Simulation summary

cobalt diselenide (CoSe2) in C2/m | PBEsol+DMFT | Sommerfeld coefficient γ: 2.898 mJ/(mol K²) [experimental value: CoSe2 (Pa-3): Sommerfeld coefficient 18 mJ/(mol K²) (from the heat capacity, on a single crystal)]
Au3InPd in P3m1 | PBEsol+DMFT | Sommerfeld coefficient γ: 4.150 mJ/(mol K²)
AgAlRu3Ta3 in Pmm2, in the Mo3Ru3AgAl lattice | PBEsol+DMFT | Sommerfeld coefficient γ: 16.376 mJ/(mol K²)
BiTi in P4/nmm, nanosheet, 1L nanosheet | PBEsol+DMFT | Sommerfeld coefficient γ: 3.734 mJ/(mol K²)
Co5RuGe2Si in Amm2 | PBEsol+DMFT | Sommerfeld coefficient γ: 94.23 mJ/(mol K²)
BaCo4P8Sr in P4/mmm | PBEsol+DMFT | Sommerfeld coefficient γ: 25.73 mJ/(mol K²)
S5TeVW2 in P3m1 | PBEsol+DMFT | Sommerfeld coefficient γ: 12.375 mJ/(mol K²)
MoNbP3V in R3, biaxially strained by +0.8% in the (0001) plane | PBEsol+DMFT | Sommerfeld coefficient γ: 8.628 mJ/(mol K²)
HfIrTi in Imma | PBEsol+DMFT | Sommerfeld coefficient γ: 5.916 mJ/(mol K²)
CoPd, (0001) slab, slab thickness ca. 8 Å, Miller indices {111} in the underlying cubic lattice, Ag substitution at the outermost Pd positions | PBEsol+DMFT | Sommerfeld coefficient γ: 24.14 mJ/(mol K²)
Al3Co2 in P-3m1 | PBEsol+DMFT | Sommerfeld coefficient γ: 13.350 mJ/(mol K²)
AsCuOPd in P4/nmm, (100)-oriented surface, film thickness 3.9 Å | PBEsol+DMFT | Sommerfeld coefficient γ: 3.388 mJ/(mol K²)
WC-type VN in P-6m2 | PBEsol+DMFT | Sommerfeld coefficient γ: 0.514 mJ/(mol K²) [experimental value: VN (B1, Fm-3m): Sommerfeld coefficient 8.6 mJ/(mol K²) (low-temperature specific heat)]
Cu7Ni2Sn3 in Imm2 | PBEsol+DMFT | Sommerfeld coefficient γ: 11.40 mJ/(mol K²)
NiRh3 in P6_3/mmc | PBEsol+DMFT | Sommerfeld coefficient γ: 36.764 mJ/(mol K²)
Au2Mo3 in I4/mmm | PBEsol+DMFT | Sommerfeld coefficient γ: 9.520 mJ/(mol K²)